DFT results

At the Stillinger-Weber (force field) level, Zn$_4$Se$_3$Te in P3m1 shows an average volume per atom of 24.3 Å³/atom.
At the r2SCAN+rVV10 level, rutile tin dioxide in P4$_2$/mnm (uniaxial strain ∥ [110]: -0.8%) shows an average volume per atom of 11.9 Å³/atom. As measured, unstrained SnO2 (P42/mnm) has a volume of 11.92 Å³/atom (diffraction).
According to r2SCAN meta-GGA, K$_3$Er(SO$_4$)$_3$ in Pc has an average volume per atom of 14.9 Å³/atom. When it is measured, the volume is 15.02 Å³/atom (diffraction).
At the r2SCAN meta-GGA level, Mg$_2$Pd$_2$Al in C2/c shows an average volume per atom of 17.4 Å³/atom.
At the r2SCAN meta-GGA level, ScPd3Sn2 in Cmmm shows an average volume per atom of 18.1 Å³/atom.
At the r2SCAN+rVV10 level, V$_5$Cu in P4/mmm shows an average volume per atom of 12.9 Å³/atom.
At the r2SCAN+rVV10 level, Li$_2$AsF in Cmcm (spin-restricted) shows an average volume per atom of 18.3 Å³/atom.
According to DFT (PBEsol), Ba$_3$As$_2$P$_4$N$_8$O$_6$ in P$\bar{1}$ (uniaxial strain ∥ [001]: +1.2%) has an average volume per atom of 13.6 Å³/atom.
According to HSE06 hybrid DFT, BeCdSi$_2$As$_4$ in I$\bar{4}$ (uniaxial strain ∥ [001]: -1.5%) has an average volume per atom of 21.2 Å³/atom.
At the r2SCAN meta-GGA level, Ta$_2$Ga in I4/mmm shows an average volume per atom of 17.0 Å³/atom.
According to r2SCAN meta-GGA, CeSc$_3$Ru$_3$ in R3m has an average volume per atom of 19.0 Å³/atom.
At the r2SCAN+rVV10 level, tellurium monoxide in P2$_1$2$_1$2$_1$ shows an average volume per atom of 18.3 Å³/atom.
According to optB88-vdW, SrZnPt$_2$Sn in I$\bar{4}$m2 has an average volume per atom of 21.9 Å³/atom.
At the r2SCAN+rVV10 level, Sn$_3$PS$_4$Cl$_3$ in R3 shows an average volume per atom of 29.6 Å³/atom.
At the r2SCAN+rVV10 level, La$_4$S$_2$Br$_3$ in P$\bar{3}$m1 shows an average volume per atom of 28.8 Å³/atom.
According to r2SCAN+SOC, AlB2-type yttrium diboride has an average volume per atom of 12.1 Å³/atom. As measured, it has a volume of 11.98 Å³/atom (diffraction).